MgYNO [P4/mmm] was studied in HSE06, where its calculated band gap equals 2.22 eV.
As measured, B4C (R-3m) has a bulk modulus of 253.7 GPa (298 K). B<sub>4</sub>C (boron carbide) [Cm, monoclinic] was studied in r²SCAN0, where its bulk modulus equals 256 GPa.
Within r2SCAN, Ba2AgGa4Si3 [P-4m2] is found to have an interband ε2 (3 eV) of 17 and an interband ε2 (5 eV) of 6.2.
Holes in the valence band of CrB-type niobium monoboride [Cmcm, orthorhombic] was studied in HSE06 with spin–orbit coupling, where its Seebeck coefficient at 300 K (doping 1e+18 per cm³) equals -11 μV/K, its Seebeck coefficient at 300 K (doping 1e+19 per cm³) equals -11 μV/K, its Seebeck coefficient at 300 K (doping 1e+20 per cm³) equals -11 μV/K and its Seebeck coefficient at 300 K (doping 1e+21 per cm³) equals -12 μV/K.
Experimentally, CdGeAs2 (I-42d) has a band gap of 0.53 eV, a band gap of 0.53 eV and a density of 5.6 g/cm³ (chalcopyrite, 298 K, crystalline). Within HSE06, chalcopyrite CdGeAs2 [I-42d] is found to have a calculated least direct gap of 0.44 eV, a calculated band gap with spin-orbit coupling of 0.38 eV, a density of 5.49 g/cm³ and an energy above competing phases of -24 meV/atom.
Within PBEsol, at the ground state's structure, vaterite calcium carbonate [C2/c, monoclinic] is found to have an estimated depth of Ce³⁺'s 5d level below the conduction band of 1.71 eV.
Within r2SCAN, the (10-11) face of Ni<sub>5</sub>P<sub>2</sub> [P6<sub>3</sub>cm, hexagonal] (outermost layer Ni (out of NiP), subsurface P and, on the other side, outermost layer Ni, subsurface P (out of NiP), Ni and Ni) is found to have a mean surface energy of 1.68 J/m² and a mean tensile surface stress averaged over directions of 1.9 N/m.
AuRh<sub>2</sub>Ta<sub>2</sub> [P4/mbm, tetragonal] was studied in r2SCAN, where its interband ε2 (3 eV) equals 20 and its interband ε2 (5 eV) equals 16.
Within r2SCAN, Pt<sub>5</sub>Ni<sub>5</sub>La<sub>2</sub> [Pmmm, orthorhombic] is found to have an electrons per atom (filled shells, La 5d) of 2.2, a band centre from the Fermi level (filled shells, La 5d) of -3.17 eV, an electrons per atom (filled shells, La 4f) of 0.2, a band centre from the Fermi level (filled shells, La 4f) of -2.15 eV, an electrons per atom (filled shells, Ni 3d) of 8.8 and a band centre from the Fermi level (filled shells, Ni 3d) of -1.73 eV.
Within r²SCAN+rVV10 shifted to the HSE06 gap, Ca<sub>4</sub>AsNTe [Cmcm, orthorhombic] is found to have a refractive index at long wavelengths of 2.59, an electronic permittivity of 6.70, a refractive index at 589 nm of 2.90, a birefringence at long wavelengths of 0.064, a birefringence at 589 nm of 0.117 and an onset of direct absorption at 1 per μm of 1.85 eV.
Sc<sub>3</sub>SbTe<sub>2</sub> [Immm, orthorhombic] was studied in r²SCAN+rVV10, where its states at Fermi level with spin-orbit coupling equals 0.62 per eV per atom.
Within r2SCAN, In<sub>3</sub>MnNa<sub>3</sub>S<sub>8</sub> [R-3m, rhombohedral] is found to have an electrons per atom (filled shells, Mn 3d) of 5.3, a band centre from the valence band top (filled shells, Mn 3d) of -3.02 eV, an electrons per atom (filled shells, In 5s) of 0.9, a band centre from the valence band top (filled shells, In 5s) of -5.78 eV, an electrons per atom (filled shells, In 5p) of 1.5 and an electrons per atom (filled shells, S 3p) of 4.8.
HgPbK<sub>2</sub>Br<sub>6</sub> [R3, rhombohedral] was studied in r²SCAN+rVV10, where its electron mass (in the ab plane) equals 0.44 m_e and its electron mass (along c) equals 0.46 m_e.
IrSi<sub>2</sub> [Fm-3m, cubic] was studied in r2SCAN, where its plasma frequency equals 6.54 eV, its rms Fermi velocity equals 8.88 ×10⁵ m/s and its resistivity times mean free path equals 10.6 ×10⁻¹⁶ Ω m².
Within r²SCAN+rVV10, HfY<sub>2</sub>Cs<sub>3</sub>S<sub>6</sub> [C2/m, monoclinic] is found to have an energy of formation of -2.00 eV/atom.
Within r2SCAN, Al<sub>5</sub>Mg<sub>12</sub>Ba<sub>2</sub> [R-3m, rhombohedral] is found to have a volume of 24.0 Å³/atom.
Within HSE06, FrNdCdSe3 [Cmcm] (remark: 4f levels left out) is found to have a calculated least direct gap of 2.87 eV, a calculated band gap with spin-orbit coupling of 2.74 eV and a calculated least direct gap with spin-orbit coupling of 2.74 eV.
Within r²SCAN+rVV10, TlAsO<sub>3</sub> [R-3, rhombohedral] is found to have a bulk over shear modulus of 1.34, a longitudinal sound speed of 3.50 km/s, a transverse sound speed of 2.14 km/s, a mean sound speed of 2.36 km/s, a Debye temperature of 282 K and a minimum lattice thermal conductivity of 0.69 W/(m K).
Within r2SCAN, the (001) face of Sc<sub>2</sub>Te<sub>3</sub> (scandium(III) telluride) [Fddd, orthorhombic] is found to have a surface ionization energy of 5.20 eV.
A neutral Mo-on-Se antisite (site 9 of 10) in Ta3MoVSe10 [R3m] (45-atom cell, from the pure elements) was studied in r2SCAN (remark: doubtful: it includes the strain energy of another functional's geometry), where its defect formation energy equals 3.87 eV.
NiLaO<sub>2</sub> [P4/mmm, tetragonal] was studied in r2SCAN, where its volume equals 13.1 Å³/atom.
Within r2SCAN, ordered MnTe<sub>0.75</sub>Se<sub>0.25</sub> [P-6m2, hexagonal] is found to have a hole mass (in the ab plane) of 0.24 m_e and a hole mass (along c) of 0.84 m_e.
BaTa3Zn5 [P2/c] was studied in r2SCAN, where its density equals 9.53 g/cm³, its energy above competing phases equals 78 meV/atom, its cohesive energy equals 3.79 eV/atom and its states at Fermi level equals 0.65 per eV per atom.
Within r2SCAN, BaTiS<sub>3</sub> (barium titanium sulfide) [Cc, monoclinic] is found to have a mean electron mass of 0.86 m_e.